Calculated properties

| Crystal | Symmetry | System | Theory | Cell volume per atom [Å3/atom] | expt. |
|---|---|---|---|---|---|
| BiAgCs2Cl6 double perovskite | Fm-3m, cubic | - | r2SCAN | 31.5 | volume 31.43 Å³/atom (293 K, diffraction) |
| hexagonal IrZr5Sb3 | P63/mcm, hexagonal | - | r2SCAN | 21.4 | - |
| L12 PtMn3 | Pm-3m, cubic | - | PBE | 12.9 | volume 14.08 Å³/atom (diffraction) |
| alpha-iodic acid (HIO3) | - | - | r²SCAN+D4 | 12.8 | volume 12.59 Å³/atom (diffraction) |
| cubic LiPd2Hf | Fm-3m, cubic | - | PBEsol | 15.6 | - |
| tetragonal GaLaLi2S4 | I-42m, tetragonal | - | r2SCAN | 20.0 | - |
| CsSb(BO3)2 | R-3c | - | r2SCAN | 14.5 | - |
| tetragonal Ni2YB2C | I4/mmm, tetragonal | - | PBEsol | 10.6 | - |
| monoclinic BiTlSe2 | C2/m, monoclinic | - | rev-vdW-DF2 | 30.5 | - |
| osbornite (TiN) | - | +2% uniaxial strain along [111] | MEAM (force field) | 9.6 | unstrained TiN (Fm-3m): volume 9.49 Å³/atom (diffraction) |
| rock-salt LuN | - | - | PBEsol | 13.1 | volume 13.53 Å³/atom (diffraction) |
| cubic SnMg2 | - | - | PBE | 26.3 | volume 25.80 Å³/atom (diffraction) |
| tetragonal BiSn2PtBa | I4mm, tetragonal | - | LDA | 27.1 | - |
| CoMoSi4 | P4/mmm | - | PBEsol | 12.5 | - |
| monoclinic Pt3MgN3F3 | Pm, monoclinic | -2% biaxial strain in the (001) plane | PET-MAD-S 1.6 (machine-learned potential) | 13.1 | - |
| tetragonal Ti2BiNaO6 | P4mm, tetragonal | - | r2SCAN | 12.6 | - |
| La3CuSiSe7 | P63 | - | r²SCAN+rVV10 | 25.3 | - |
| MnBrCl | Pnma | - | r²SCAN+U | 25.1 | - |
| rhombohedral BiLi5S4 | R-3m, rhombohedral | - | r2SCAN | 18.5 | - |
| tetragonal Pb2BrClF2 | P4/nmm, tetragonal | no spin | r2SCAN | 21.5 | - |
| β-HgCu2I4 | - | - | HSE06 | 34.4 | volume 32.45 Å³/atom (diffraction) |
| orthorhombic Li2NH | Cmcm, orthorhombic | - | r²SCAN+rVV10 | 7.6 | - |
| CoPO4·H2O | C2/c | - | r²SCAN+U | 9.7 | - |
| aluminogermanate sodalite Al3Na4Ge3O12I | - | - | r2SCAN | 16.8 | volume 16.79 Å³/atom (diffraction) |
| tetragonal TiHfAs | I4/mmm, tetragonal | - | r2SCAN | 17.2 | - |
| L21 GaNi2Ta | - | - | PET-OMAD-S (machine-learned potential) | 12.9 | volume 13.05 Å³/atom (diffraction) |
| Ag2PbSiS4 | I-42m | - | r2SCAN | 21.8 | - |
| monoclinic CrPdCl6 | C2, monoclinic | - | r²SCAN+U+rVV10 | 22.7 | - |
| Mn5AuSn2 | P4/mmm | - | r2SCAN | 17.3 | - |
| rhombohedral Au3LuCl6 | R-3, rhombohedral | - | r2SCAN | 26.3 | - |
| monoclinic RuLuCa2O6 | P21/c, monoclinic | - | r2SCAN | 12.4 | - |
| rhombohedral Cd2Ba5Li4S9 | R3m, rhombohedral | - | r²SCAN+rVV10 | 25.9 | - |